HSE06 hybrid DFT run on BeTe0.108Se0.892 [F-43m], random alloy finished: calculated band gap with spin-orbit coupling = 3.09 eV, calculated gap bowing = 1.50 eV, bowing with spin-orbit coupling = 1.62 eV
r2SCAN+rVV10 run on NiAgSb6 [C2/m] finished: states at the Fermi level per eV per atom of its element (Ni 3d) = 0.65, states at the Fermi level per eV per atom of its element (Ag 4d) = 0.15, states at the Fermi level per eV per atom of its element (Sb 5s) = 0.069, states at the Fermi level per eV per atom of its element (Sb 5p) = 0.41
r2SCAN meta-GGA run on N1 O2 Zr5 [#15] finished: elastic constant (C46) = 6.1 GPa
Boltzmann equation in the hybrid HSE06 run on B20 RuGe [P213], temperature: 300 finished: mean lattice thermal conductivity at 300 K by the Boltzmann equation in HSE06 = 11.69 W/(m K), lattice thermal conductivity in its worst direction at 300 K by the Boltzmann equation in HSE06 = 11.69 W/(m K), ratio of the best direction's lattice thermal conductivity to the worst's at 300 K by the Boltzmann equation in HSE06 = 1.00, mean width of the phonons, as a share of their frequency, at 300 K by the Boltzmann equation in HSE06 = 0.50 %, share of the lattice thermal conductivity that is tunnelling between modes at 300 K by the Boltzmann equation in HSE06 = 1.00 %
r2SCAN meta-GGA run on Cu2 La1 Si2 Y1 [#164] finished: energy of formation = -0.71 eV/atom
r2SCAN meta-GGA run on Cu3SnSe2S2 [C2] finished: calculated band gap with spin-orbit coupling = 0.00 eV
r2SCAN meta-GGA run on Mg1 Y2 [#123] finished: volume = 29.8 Å³/atom
r2SCAN meta-GGA run on Rh2 Ta1 Zn1 [#139] finished: states at Fermi level with spin-orbit coupling = 0.29 per eV per atom, cohesive energy with spin-orbit coupling = 5.53 eV/atom
r2SCAN meta-GGA run on Au1 La1 Pd1 Zn1 [#160] finished: states at the Fermi level per eV per atom of its element (La 5d) = 0.78, states at the Fermi level per eV per atom of its element (La 4f) = 0.11, states at the Fermi level per eV per atom of its element (Pd 4d) = 0.12, states at the Fermi level per eV per atom of its element (Au 5d) = 0.052, states at the Fermi level per eV per atom of its element (Zn 3d) = 0.007
HSE06+D3 run on Hf2S3Te [C2/m], sheet, 1 layer finished: cleavage energy = 0.24 J/m2
HSE06 + spin-orbit coupling run on C4H8BNaO4 [#15], CB electrons finished: Seebeck coefficient at 600 K (doping 1e+18 per cm³) = -655 μV/K, Seebeck coefficient at 600 K (doping 1e+19 per cm³) = -456 μV/K, Seebeck coefficient at 600 K (doping 1e+20 per cm³) = -261 μV/K, Seebeck coefficient at 600 K (doping 1e+21 per cm³) = -88 μV/K
r2SCAN meta-GGA run on WGe2 [Pnma] finished: bulk modulus = 185 GPa
r2SCAN+rVV10 run on K3 Pu3 S8 Te1 [#166] finished: magnetisation = 0.41 T
r2SCAN+rVV10 run on CeAg3Cl7 [Cm] finished: band centre from the valence band top (filled shells, Cl 3p) = -2.82 eV
r2SCAN+rVV10 run on La4 P2 Te1 [#166] finished: unscreened plasma energy of free electrons = 2.73 eV, least unscreened plasma energy over polarisations = 1.84 eV, lowest plasmon = 11.92 eV, sunlight absorbed by an opaque piece = 66 %, daylight through a 10 nm film = 60 %, width of hyperbolic range = 0.00 eV
r2SCAN meta-GGA run on Al3 La1 Pd1 [#119] finished: states at the Fermi level per eV per atom of its element (La 5d) = 0.78, states at the Fermi level per eV per atom of its element (La 4f) = 0.066, states at the Fermi level per eV per atom of its element (Pd 4d) = 0.22, states at the Fermi level per eV per atom of its element (Al 3p) = 0.31
r2SCAN meta-GGA run on Ba2 In5 Mg3 [#72] finished: energy of formation = -0.43 eV/atom
DFT (PBEsol) run on bcc V, +1.5% uniaxial strain parallel to [111] finished: volume = 13.0 Å³/atom; vs experiment: unstrained V (Im-3m): volume 13.94 Å³/atom (diffraction)
r2SCAN+rVV10 run on Al1 Ga2 In1 Se6 [#15] finished: mean Bader basin volume (In) = 16.6 Å³, mean Bader basin volume (Ga) = 14.5 Å³, mean Bader basin volume (Al) = 6.0 Å³, mean Bader basin volume (Se) = 30.7 Å³
r2SCAN meta-GGA run on Li1 Sc4 Si3 Te1 Y3 [#129] (remark: the magnetic order is undecided) finished: largest atomic moment = 0.32 μB, magnetisation = 0.13 T, size of the spin polarisation at Fermi level = 45 %, lead of parallel spins over the best other order = 0.0 meV per magnetic atom
r2SCAN+U+rVV10 run on C7H14MnO12 [#2] finished: Curie Weiss temperature = -8.2 K
r2SCAN meta-GGA run on Hf1 O6 Ti2 [#162] finished: bulk modulus = 230 GPa
r2SCAN meta-GGA run on Ge1 Mg1 Na1 Te3 [#162], gap: HSE06, wavelength: 248, thickness: 500 finished: calculated Kane energy of the transition across the least direct gap = 0.00 eV
r2SCAN+rVV10 run on Ba1 Pd2 Se4 Sn1 [#121] finished: resistivity times mean free path along worst axis = 120 ×10⁻¹⁶ Ω m²
r2SCAN+rVV10 run on C12H12BrNO5 [#4] finished: hole mass (at 2° from a) = 5.0 m_e, hole mass (along b) = 8.2 m_e
r2SCAN meta-GGA run on Ca2ZrSnN4 [P2/m] finished: electron Frohlich coupling = 1.16, electron polaron binding = 76 meV, electron polaron mass = 0.55 m_e, hole Frohlich coupling = 1.37, hole polaron binding = 91 meV, mean longitudinal polar phonon = 65 meV
r2SCAN meta-GGA run on Ni6 P1 Zn1 [#166] finished: mean Bader basin volume (Ni) = 10.5 Å³, mean Bader basin volume (Zn) = 10.7 Å³, mean Bader basin volume (P) = 12.4 Å³
r2SCAN meta-GGA run on Ge1 Rh4 Sb3 [#6] finished: mean Bader charge (Rh) = -0.47 e, mean Bader charge (Ge) = 0.36 e, mean Bader charge (Sb) = 0.50 e
r2SCAN with HSE06 band edges run on Ba2MgMoO6 [Fm-3m], Mo on Mg's site (remark: further charges may be stable) finished: zero phonon line (hole capture at charge +3) = 2.92 eV, relaxation energy (hole capture at charge +3) = 1.06 eV, mean phonon energy (hole capture at charge +3) = 71 meV, lower bound on the Huang Rhys factor (hole capture at charge +3) = 15.0, classical barrier to nonradiative capture (hole capture at charge +3) = 0.82 eV, emission peak if radiative (hole capture at charge +3) = 1.86 eV
r2SCAN+rVV10 run on 80.2SiO2·16.8P2O5·3K2O glass (remark: a learned potential made the glass) finished: density = 2.333 g/cm³, Young's modulus = 55.334 GPa, mean coordination of the cations = 4.149, mean bond length = 1.700 Å, formation energy = -2.732 eV/atom
r2SCAN meta-GGA run on Cu3 K3 P2 [#166] finished: bulk over shear modulus = 2.18, longitudinal sound speed = 3.81 km/s, transverse sound speed = 2.04 km/s, mean sound speed = 2.27 km/s, Debye temperature = 238 K, minimum lattice thermal conductivity = 0.54 W/(m K)
r2SCAN+rVV10 run on Cd1 Cl4 Pb1 [#12] finished: hole mass (at 6° from c) = 1.0 m_e, hole mass (at 6° from the normal to the bc plane) = 3.6 m_e, hole mass (along b) = 4.0 m_e